crystal & symmetry & system & functional & remark & result & lab value \\
\hline
HgMnGeS$_{3}$ & Cmcm & - & r2SCAN meta-GGA & - & total DOS at the Fermi energy calculated with SOC 0.17 per eV per atom & - \\
Y$_{2}$Rh$_{2}$In$_{3}$ & C2/m & - & r2SCAN meta-GGA & - & Re(ε) at 633 nm 0.96; absorptive part ε$_{2}$ of the complex permittivity for 633 nm light 13 & - \\
LiCaPt$_{2}$Si$_{2}$ & P$\bar{3}$m1 & - & r2SCAN meta-GGA & - & DOS at the Fermi level 0.35 per eV per atom & - \\
CuC$_{2}$N$_{2}$S$_{2}$ & P$\bar{1}$ & - & HSE06+D3(BJ) & not the ground state & mean atomic volume 16.6 Å^3/atom & volume 17.25 Å³/atom (300 K, diffraction) \\
Y$_{2}$Pt$_{3}$AuSi$_{4}$ & P$\bar{4}$m2 & - & r2SCAN meta-GGA & metallic, and in good metals electrons carry most of the heat & Pugh's ductility index (B/G) 2.92; longitudinal sound velocity 4.78 km/s; v$_{t}$ 2.32 km/s; average elastic wave velocity v$_{m}$ 2.60 km/s; characteristic Debye temperature Θ 299 K; glass limit of κ$_{lat}$ 0.78 W/m·K & - \\
MoPtNi2 & I4/mmm & (100) surface, 3.7 Å film & mBEEF & - & WF 5.08 eV & - \\
K$_{2}$Se$_{2}$O$_{7}$ & C2/c & - & r2SCAN meta-GGA & - & axial strain ε$_{a}$ (%) at a volume strain of 1% 0.35; percent change in lattice parameter b per 1% change in volume 0.35; relative change in cell parameter c (%) for a relative volume change of 1% 0.28 & - \\
K$_{3}$InSe$_{3}$ & C2/m & - & r2SCAN+rVV10 shifted to the HSE06 gap & - & principal refractive index at 589 nm (37° from a) 2.05; refractive index n$_{b}$ at 589 nm 2.15; n at 589 nm along the indicatrix axis 47° from the crystallographic c axis 2.16 & - \\
O$_{60}$Ga$_{40}$ glass & - & W-for-Ga substitution, site-averaged & HSE06 hybrid DFT & this method failed its lab check; a learned potential made the glass; often metastable & (0/+) level relative to the valence band maximum 3.93 eV; (0/+) level's depth below the conduction band minimum -0.18 eV; (-/0) level relative to the valence band maximum 4.40 eV; (-/0) level's depth below the conduction band minimum -0.65 eV; (0/2+) level relative to the valence band maximum 3.65 eV; (0/2+) level's depth below the conduction band minimum 0.09 eV & - \\
Ba$_{3}$Fe$_{2}$O$_{5}$Te & P4/mmm & (001) surface plane, terminated by half a layer of Te over Ba, from the bulk band edges & HSE06 hybrid DFT & - & surface electron affinity 4.51 eV & - \\
CsTmS$_{2}$ & R$\bar{3}$m & P-for-S substitution, optimal growth conditions for forming the defect & r2SCAN+rVV10 with HSE06 band edges & - & formation energy in the +3 charge state with the Fermi level at the valence band maximum -0.23 eV; formation energy in the +2 charge state with the Fermi level at the valence band maximum 0.21 eV; formation energy in the +1 charge state with the Fermi level at the valence band maximum 0.82 eV; formation energy in the 0 charge state with the Fermi level at the valence band maximum 1.66 eV; formation energy in the -1 charge state with the Fermi level at the valence band maximum 2.99 eV & - \\
Ag$_{2}$SiSe$_{3}$ & Cc & - & r2SCAN+rVV10 and r2SCAN & - & band center of the strongest IR absorption 460 cm-1; absolute infrared intensity of the most intense band 320 km/mol; total infrared intensity 1157 km/mol; max. polar LO freq. 479 cm-1 & - \\
stannite-type CuZn$_{2}$GaS$_{4}$ & - & - & r2SCAN meta-GGA & - & formation energy from the elements -0.85 eV/atom & - \\
Mg$_{3}$MoN$_{4}$ & Pmn2$_{1}$ & native Mg interstitial, host decomposition products as atomic reservoirs & r2SCAN with HSE06 band edges & further charges may be stable & formation energy in the +2 charge state with the Fermi level at the valence band maximum -2.29 eV; formation energy in the +1 charge state with the Fermi level at the valence band maximum 0.77 eV; formation energy in the 0 charge state with the Fermi level at the valence band maximum 4.65 eV & - \\
KFe3Cl8 & C2/m & - & r2SCAN+U+rVV10 & - & Fe 3d PDOS at E$_{F}$ (states/eV/Fe atom) 2.13; Cl 3p PDOS at E$_{F}$ (states/eV/Cl atom) 0.18 & - \\
Bi2O2Te & I4/mmm & +2% uniaxial strain along [001] & DFT (PBEsol) & - & electronic density of states near the Fermi level (within about 0.2 eV) 0.068 states/eV per atom; ΔE vs. the undeformed cell 1.960 meV atom⁻¹; uniaxial tensile stress (negative in compression) 1.575 GPa & - \\
CaV(CO3)2 & R-3 & - & r2SCAN+U & - & effective density of states in the valence band at room temperature 1.5e+21 per cm³; spacing between the uppermost valence band and the next one of like spin 0.03 eV; splitting between the highest spin-up and highest spin-down valence states 2.93 eV & - \\
vertical WTeS/PtSTe heterostructure of monolayers & - & - & r2SCAN+rVV10 with HSE06 band edges & - & electron barrier from the bottom layer into the top layer -0.524 eV & - \\
La$_{3}$Y$_{3}$InGa$_{2}$Ge$_{3}$ & C2 & under biaxial strain of -1.5% in the (001) plane & PET-OMat-S (machine-learned potential) & - & mean atomic volume 25.8 Å^3/atom & - \\
CmI2Cl & C2/m & - & r2SCAN+rVV10 & - & calculated fundamental gap including spin–orbit effects 2.41 eV & - \\
GdLuAs$_{2}$ & R$\bar{3}$m & - & r2SCAN meta-GGA & - & magnetic moment 1.75 μ_B/atom & - \\
Y2Fe3Ir & P63/mmc & - & r2SCAN meta-GGA & - & spectral extent of optical hyperbolicity 0.00 eV; mean imaginary part of the interband dielectric function from 800 to 2500 nm 46 & - \\
Bi$_{2}$SnS$_{5}$ & P2$_{1}$/m & - & r2SCAN+rVV10 & - & formation energy from the elements -0.46 eV/atom & - \\
ordered CdTe$_{0.75}$Se$_{0.25}$ & R3m & F-for-Se substitution, optimal growth conditions for forming the defect & r2SCAN+rVV10 with HSE06 band edges & - & formation energy in the +1 charge state with the Fermi level at the valence band maximum 0.39 eV; formation energy in the -1 charge state with the Fermi level at the valence band maximum 2.50 eV & - \\
CsAgUTe3 & Cmcm & at 300 K & r2SCAN+rVV10 & - & phonon thermal conductivity 1.3 W/m·K; monoisotopic lattice thermal conductivity 1.3 W/m·K; phonon thermal conductivity for a grain size of 100 nm 0.98 W/m·K; lattice thermal diffusivity α$_{L}$ 1.1 mm²/s; volumetric heat capacity at constant volume 1.14 MJ/(m³ K); heat-capacity-weighted mean anharmonic linewidth relative to frequency (%) 2.1 & - \\
Y$_{5}$Zn$_{2}$Te & I4/mcm & - & r2SCAN meta-GGA & - & average atomic basin volume of yttrium from Bader analysis 20.5 Å³; average atomic basin volume of zinc from Bader analysis 32.3 Å³; average atomic basin volume of tellurium from Bader analysis 41.4 Å³ & - \\
Rb$_{5}$LaO$_{4}$ & Pmmn & - & r2SCAN+rVV10 shifted to the HSE06 gap & - & refractive index along the a axis at 589 nm 1.77; refractive index n$_{b}$ at 589 nm 1.77; refractive index n in the crystallographic c direction at λ = 589 nm 1.75 & - \\
ordered Cs$_{1.5}$K$_{0.5}$InBr$_{3}$ & C2/m & - & r2SCAN+rVV10 & - & electron mass parallel to the b-axis 0.41 m_0; electron effective mass in a direction tilted 2 degrees from the c axis 0.94 m_0; conduction-band effective mass 2° off the bc-plane normal 30 m_0 & - \\
TbIrSi$_{3}$ & I4mm & - & HSE06 hybrid DFT & - & intrinsic S at room temperature (DOS scattering model) 6 μV/K; intrinsic S at T = 600 K (DOS scattering model) 11 μV/K; intrinsic S at T = 900 K (DOS scattering model) 14 μV/K & - \\
Ta$_{2}$PtGa$_{3}$ & P6$_{3}$/mmc & - & r2SCAN meta-GGA & - & reflectance (λ = 450 nm) 50 %; reflectance (λ = 550 nm) 48 %; reflectance (λ = 633 nm) 47 %; reflectance (λ = 650 nm) 47 % & - \\
Ru$_{2}$GeSb & Pmc2$_{1}$ & - & r2SCAN meta-GGA & - & average atomic basin volume of ruthenium from Bader analysis 17.0 Å³; average atomic basin volume of germanium from Bader analysis 14.6 Å³; average atomic basin volume of antimony from Bader analysis 17.9 Å³ & - \\
CoP$_{2}$O$_{6}$ & C2/c & - & r2SCAN+U & - & C46 -7.2 GPa & - \\